Calculated properties

revPBE+D3(BJ) gives a 2D slab of BiSbSe2Te (double layer, interlayer rotation 180°, Se at the Te top site) an interlayer binding energy of the bilayer of 0.583 J/m2.

r²SCAN+D4 predicts that monoclinic SbBO3 in #4 has a Sb s-orbital contribution to the top of the valence band of 19 %.

r²SCAN, for one domain at 0 K gives orthorhombic SrBi2O3(TeO3) in #36 an abs(d33) of 4.7 pC/N.

HSE06 predicts that zinc-blende BP in F-43m (at 12 GPa) has a computed E_gap of 1.9 eV. When BP (F-43m) at ambient pressure is measured, the band gap is 2.1 eV.

PBE+rVV10L predicts that hexagonal niobium carbide (NbC) in #187 has an atomic volume of 12 A^3/atom. In experiments on NbC (Fm-3m), the volume is 11.16 Å³/atom (diffraction).

r2SCAN predicts that hexagonal CaPt3BeGe in #187 has a density ρ of 11.78 g/cc, an atomization energy per atom of 5.31 eV/atom and a density of states at the Fermi energy of 0.21 per eV per atom.

r2SCAN gives PbSnO3 in R-3 a density ρ of 7.13 g/cc, a decomposition energy (negative if stable) of 20 meV per atom and an atomization energy per atom of 4.54 eV/atom. Experimentally, PbSnO3 (phase not stated) has a density of 8.1 g/cm³.

PBE+D3(BJ) gives a 2D slab of monoclinic TiSnS2Se2 in #12 (1-layer-thick film) an energy of cleavage of 0.4 J/m2.

PET-MAD-S 1.6+D3(BJ) (machine-learned potential) gives rhombohedral Sb2Se2Te in #166 ((0001) plane strained biaxially by +2%, remaining dimensions unchanged) a softest optical mode frequency at q = 0 (negative if unstable) of 56.21 cm⁻¹.

LDA predicts that rock-salt sodium bromide in #225 has a computed E_gap of 4.1 eV. Measurements on NaBr (Fm-3m) find a band gap of 7.1 eV.

r²SCAN+D4 predicts that α-titanium nitride iodide in #59 has a formation energy from the elements of -1.4 eV/atom.

r²SCAN+U gives AgMnSbBr6 in Pnn2 an atomic volume of 30 A^3/atom.

r2SCAN predicts that hexagonal copper(II) selenide (CuSe) in #186 has a computed E_gap of 0.0 eV.

r2SCAN gives rhombohedral Zr2CN in #166 an atomic volume of 13 A^3/atom.

r²SCAN+rVV10 predicts that orthorhombic Cs2KAlP2 in #72 has a magnetic moment per atom of 0.0 μ_B/atom.

VASP (PBEsol with hybrid band edges) predicts that CuScO2, doped with 10^19.98 cm⁻³ Mg, grown at 350 °C with anion share 0.7 and copper share 1 and 10^−0.5 bar of hydrogen, annealed at 350 °C (remark: hydrogen from H2 or its compound with the anion, whichever gives it the lower chemical potential) has an acceptor ionization energy of 0.256 eV.

r2SCAN gives cotunnite hafnium oxide in #62 a density ρ of 11.76 g/cc, a decomposition energy (negative if stable) of 116 meV per atom and an atomization energy per atom of 7.70 eV/atom. Experimentally, HfO2 (phase not stated) has a density of 10.108 g/cm³ (X-ray diffraction) and a cohesive energy of 7.815 eV per atom (heats of formation).

r2SCAN gives monoclinic PdP2Br2 in #14 an exfoliation energy of 4.9 meV/Å².

VASP (PBE+U) predicts that C in Al30Ga6N36 has a defect energy level relative to the valence band maximum of 1.578 eV, a classical barrier for hole capture of 0.647 eV and a rate coefficient for radiative electron capture of 0.442 10⁻¹³ cm³/s.

r2SCAN predicts that monoclinic NaHf2S4 in #10 has a transparency bandwidth above the lowest plasmon energy of 1.13 eV, a width of the photon-energy range with indefinite permittivity of 1.01 eV, a chroma of 20, a perceptual lightness L* of 49, an a* (redness/greenness) of 2 and a color coordinate b* of -20.

r²SCAN+rVV10 gives monoclinic cobalt chloride (CoCl2) in #14 a maximum local moment m_max of 2.60 μ_B and a volume magnetization μ0M of 0.00 T. Experimentally, CoCl2 (R-3m) has an ordered moment of 3 μB (for Co, neutron diffraction).

r2SCAN predicts that Sn substituting for In (SnIn) (site 2 of 4) in triclinic In7As4Sb3 in #1 (substituted fraction x = 1/14) has a computed energy separation between the highest filled and lowest empty states of 0.000 eV.

PBEsol predicts that TiNbC in P3m1 has an atomic volume of 13 A^3/atom.

HSE06 predicts that monoclinic Pt(CN)2 in #8 has a computed lowest direct bandgap of 4.32 eV and a computed band gap with SOC of 3.89 eV.

PET-OMAD-S (machine-learned potential) predicts that zinc-blende indium phosphide has a VRH shear modulus G of 31.63 GPa, a VRH Young's modulus of 81.36 GPa, a C11 of 90.39 GPa, a C12 of 49.95 GPa, a C44 of 42.69 GPa and a Hill-averaged Poisson ratio of 0.286. Experiment gives it a shear modulus of 33 GPa, a Young's modulus of 89 GPa, a C11 of 101.1 GPa, a C12 of 56.1 GPa, a C44 of 45.6 GPa (298 K) and a Poisson's ratio of 0.369 (zincblende, single crystal, 300 K, stress and transverse strain within {111} plane, from measured elastic constants, ultrasonic wave velocities).

RPBE predicts that a (110)-oriented tetragonal PrNiAs2 surface in #119 has a RPBE ΔE_ads(*C) of 3.46 eV, a ΔE_ads(CH3) at the RPBE level of 1.18 eV and a RPBE adsorption energy of C relative to that of CH3 of 2.28 eV.

r2SCAN gives cubic Lu4Rh7As6 in #229 a density ρ of 10.97 g/cc, an atomization energy per atom of 5.34 eV/atom and a density of states at the Fermi energy of 0.39 per eV per atom.

PBE force theorem predicts that hexagonal NbMnAs in #189 (transition: Curie) has a Curie-Weiss temperature ΘCW from force-theorem exchange parameters of -586 K.

HSE06+D3(BJ) gives monoclinic WSTe in #6 a computed E_gap of 1.1 eV.

PET-OMat-S (machine-learned potential) predicts that trigonal IrNi in #164 has a C44 of 78.85 GPa, a Hill-averaged Poisson ratio of 0.316, a speed of sound (longitudinal, polycrystalline) of 5.003 km s⁻¹, an aggregate shear-wave velocity VS of 2.597 km s⁻¹ and a θD from the mean sound velocity of 368.1 K.

r²SCAN+rVV10 predicts that monoclinic Nb2TeI3 in #12 has a maximum local moment m_max of 0.83 μ_B, a volume magnetization μ0M of 0.00 T and an energy by which FM order is favored over the best competing order of -35.2 meV per magnetic atom.

r²SCAN+rVV10 gives orthorhombic Ca7Zn4Ga4 in #44 a density ρ of 3.69 g/cc, a decomposition energy (negative if stable) of 21 meV per atom, an atomization energy per atom of 2.69 eV/atom and a density of states at the Fermi energy of 0.52 per eV per atom.